Crystal  Space group  System  Theory  Remark  Result  experimental value
C16H13N3O4  P-1  -  r2SCAN+rVV10  -  mean atoms-in-molecules (AIM) charge on C 0.25 e; mean atoms-in-molecules (AIM) charge on H 0.13 e; mean atoms-in-molecules (AIM) charge on O -0.85 e; mean atoms-in-molecules (AIM) charge on N -0.77 e  -
cuprous oxide  Pn-3m, #224  (110) in-plane biaxial strain of +2%  r²SCAN  without LO-TO splitting  top zone-centre optical mode 647 cm⁻¹  unstrained Cu2O (Pn-3m): highest zone-centre phonon 79 meV (Γ4- (Γ15-) mode)
BiTl5F8  R-3m, #166  -  r²SCAN  -  hull distance 85 meV atom⁻¹; cohesive energy 3.43 eV atom⁻¹; ρ_calc 6.73 g/cm³; formation enthalpy with spin-orbit coupling -1.908 eV atom⁻¹  -
AlBr2  C2/m, #12  -  PBEsol+D4  doubtful: it relaxed to a cell whose proportions differ from the given one's by over 8%  softest optical mode frequency at q = 0 (negative if unstable) 29.81 cm⁻¹  -
NaNpO5C  Pmn21, #31  -  r2SCAN+U  -  magnitude of the Np spin magnetic moment with spin-orbit coupling 1.50 μB; net spin moment μS from a spin-orbit calculation 1.93 μB per formula unit  -
WZr10Sb5  I422, #97  -  r²SCAN  metallic, and in good metals electrons carry most of the heat  B/G ratio 2.05; compressional wave velocity 4.94 km s⁻¹; shear sound velocity 2.68 km s⁻¹; mean sound velocity vm 2.99 km s⁻¹; TD 318 K; amorphous limit of the lattice thermal conductivity 0.73 W m⁻¹ K⁻¹  -
Au2Pd  C2/m, #12  -  r²SCAN  -  optical reflectivity R at 450 nm 52 %; optical reflectivity R at 550 nm 56 %; optical reflectivity R at 633 nm 60 %; optical reflectivity R at 650 nm 60 %  -
Ca2RuIrO6  C2/m  -  r²SCAN  -  hull distance 6 meV atom⁻¹; cohesive energy 5.44 eV atom⁻¹; ρ_calc 6.94 g/cm³; formation enthalpy with spin-orbit coupling -1.992 eV atom⁻¹; E_coh with spin-orbit coupling 5.36 eV atom⁻¹  -
Lu2Ba3O6  I4/mmm, #139  -  r2SCAN-L  -  calculated minimum vertical band gap 2.581 eV  -
GaYBr  P-3m1, #164  -  HSE  -  calculated bandgap energy 0.00 eV  -
Ba4NaSiS4  I-4, #82  -  r²SCAN  -  ρ_calc 3.64 g/cm³; energy relative to competing phases 111 meV atom⁻¹; cohesive energy 4.41 eV atom⁻¹  -
PtNi  Cmm2, #35  -  r2SCAN with spin–orbit coupling  -  magnetic polarization J (spin only) 0.52 T  PtNi (disordered, Fm-3m): saturation moment per atom 0.25 μB (disordered, vibrating sample magnetometer)
Al3AuY  I4mm, #107  -  r²SCAN  -  L* 81; a* 0.00; b* 1; CIELAB chroma C* 1  -
AgBC4PN3  R3m, #160  under uniaxial strain of +2.4% in the [11-20] direction  r2SCAN+D3(BJ)  -  calculated minimum vertical band gap 4.204 eV  -
Cu2Pt7Ca3  R-3m, #166  -  r²SCAN  -  D(EF) with spin-orbit interaction 0.54 per eV per atom; E_coh with spin-orbit coupling 4.95 eV atom⁻¹  -
MgSe (100) [Fm-3m]/BaTiO3 (100) [P4mm] interface  -  -  r2SCAN+rVV10  -  work of separation per unit area 0.99 J/m2; minimum interfacial distance 2.30 Å; interfacial dipole shift 0.22 eV  -
IrMgGe  Pnma, #62  -  r²SCAN  metallic, and in good metals electrons carry most of the heat  B/G ratio 2.88; compressional wave velocity 4.63 km s⁻¹; shear sound velocity 2.26 km s⁻¹; mean sound velocity vm 2.54 km s⁻¹; TD 298 K; amorphous limit of the lattice thermal conductivity 0.79 W m⁻¹ K⁻¹  -
NbS2  P63/mmc  -2% uniaxial strain along [11-20]  GFN1-xTB (tight binding)  doubtful: it relaxed to a cell whose proportions differ from the given one's by over 8%  mean atomic volume 15.3 Å³/atom  -
Fr2Ni3Se4  Fmmm  -  r2SCAN+rVV10  -  hull distance 0.0 meV atom⁻¹; ρ_calc 6.40 g/cm³; formation enthalpy with spin-orbit coupling -0.750 eV atom⁻¹  -
Y2CuSn4  Amm2  -  r²SCAN  -  Y 4d orbital occupancy per atom 2.2; centre of gravity of the occupied Y 4d states with respect to the Fermi energy -2.23 eV; Cu 3d orbital occupancy per atom 9.7; centre of gravity of the occupied Cu 3d states with respect to the Fermi energy -3.69 eV; Sn 5s orbital occupancy per atom 1.4; centre of gravity of the occupied Sn 5s states with respect to the Fermi energy -7.62 eV  -
TiHf3N  C2/m, #12  -  r²SCAN  -  unscreened free-carrier plasma energy ħω_p 2.83 eV; minimum principal-axis bare plasma energy ħω_p,min 2.68 eV; lowest-energy plasmon 15.96 eV; absorptance averaged over the solar spectrum in the opaque limit 47 %; daylight transmittance of a 10 nm film 23 %; hyperbolic bandwidth 0.00 eV  -
HoVO4  I41/amd  -  B3LYP  4f levels left out  calculated minimum direct energy gap 4.78 eV  band gap 3.79 eV (optical absorption)
ScCuS2  Pnma, #62  -  HSE  -  calculated minimum direct energy gap 2.38 eV; calculated band gap with SOC 2.19 eV  ScCuS2 (P3m1): smallest direct gap 2.3 eV (optical absorption), band gap 1.8 eV (optical absorption)
InPdRhCa  F-43m, #216  -  r²SCAN  -  average Bader volume of Ca 11.6 Å³; average Bader volume of Rh 21.9 Å³; average Bader volume of Pd 20.9 Å³; average Bader volume of In 18.5 Å³  -